The element fluorine (F) has a first electron affinity of 3.40 eV. Neon (Ne) has no positive first electron affinity: its atomic anion is unbound. Sodium (Na) has a first electron affinity of 0.55 eV. The first electron affinity of magnesium (Mg) is not positive, as its atom forms no stable anion. Aluminum (Al) has a first electron affinity of 0.43 eV. The element silicon (Si) has a first electron affinity of 1.39 eV. Tables give the first electron affinity of phosphorus (P) as 0.75 eV. For sulfur (S), the first electron affinity is 2.08 eV. The first electron affinity of chlorine (Cl) is 3.61 eV. What is the first electron affinity of argon (Ar)? It is zero or negative, since the atom doesn't bind an extra electron.